1. Zr₄InN₂S (space group P-6m2, No. 187): LDA volume 16 Å³ per atom
2. Sc₆MnPd₅ (space group Immm, No. 71): r²SCAN volume 18 Å³ per atom
3. C₆H₁₄N₄O₆ (space group P2₁/c, No. 14), (100) biaxial strain, ε = +4.5%: r2SCAN+D3(BJ) volume 9 Å³ per atom [lab value: unstrained C6H14N4O6 (P21/c): volume 9.43 Å³/atom (297 K, diffraction)]
4. CdAg5 (space group P4/mmm): mBEEF volume 18 Å³ per atom
5. Si5C3Ge2 (space group I-4m2), +1.6% biaxial strain in the (001) plane: GGA-PBEsol volume 14 Å³ per atom
6. Na₂UF₆ (space group P-3, No. 147): r2SCAN+U volume 13 Å³ per atom [lab value: Na2UF6 (P3): volume 13.01 Å³/atom (diffraction)]
7. ordered Ba₀.₇₅Sr₀.₂₅ (space group Fm-3m, No. 225): HSE volume 65 Å³ per atom
8. Ga₂WN₄ (space group R-3, No. 148): r²SCAN volume 14 Å³ per atom
9. Sc₃OsC₃ (space group Cmcm, No. 63): r²SCAN volume 14 Å³ per atom
10. YPtCrO6 (space group P-31c): r²SCAN volume 12 Å³ per atom
11. CsK₂At₃ (space group P-3m1, No. 164): HSE volume 54 Å³ per atom
12. Ni₂Sb₂Se₅ (space group C2/m, No. 12): r2SCAN+rVV10 volume 22 Å³ per atom
13. Ba₂Ag₃Sn (space group Fmmm, No. 69): r²SCAN volume 32 Å³ per atom
14. Na₂Au₂PuSe₄ (space group C2/m, No. 12): r²SCAN volume 24 Å³ per atom
15. LiGaS2 (space group I-42d): GGA-PBEsol volume 20 Å³ per atom [lab value: LiGaS2 (Pna21): volume 20.01 Å³/atom (diffraction)]
16. MnFeSe₄ (space group C2/m, No. 12): r2SCAN+rVV10 volume 20 Å³ per atom
17. BaAuSn (space group Imm2, No. 44): GGA-PBEsol (remark: doubtful: two programs disagree under PBEsol) volume 28 Å³ per atom
18. C14 ZrFe₂: r²SCAN volume 15 Å³ per atom [lab value: ZrFe2 (Fd-3m): volume 14.83 Å³/atom (diffraction)]
19. Sr₂CoIrIn₄ (space group Amm2, No. 38): GGA-PBEsol volume 23 Å³ per atom
20. CoTaO₄ (space group P-42₁m, No. 113): r²SCAN volume 10 Å³ per atom
21. MnSO₃ (space group R-3, No. 148): r2SCAN+U volume 13 Å³ per atom [lab value: volume 12.82 Å³/atom (diffraction)]
22. HgCdNiF₆ (space group P-31c, No. 163): r2SCAN+U volume 14 Å³ per atom
23. AgAlSe₂ (space group R-3m, No. 166): GGA-PBEsol volume 23 Å³ per atom [lab value: AgAlSe2 (I-42d): volume 23.83 Å³/atom (diffraction)]
24. SnGeSSe (space group Pmmn), at 1.5 GPa: PET-MAD-S 1.6 (machine-learned potential) (remark: doubtful: it relaxed to a cell whose proportions differ from the given one's by over 8%) volume 24 Å³ per atom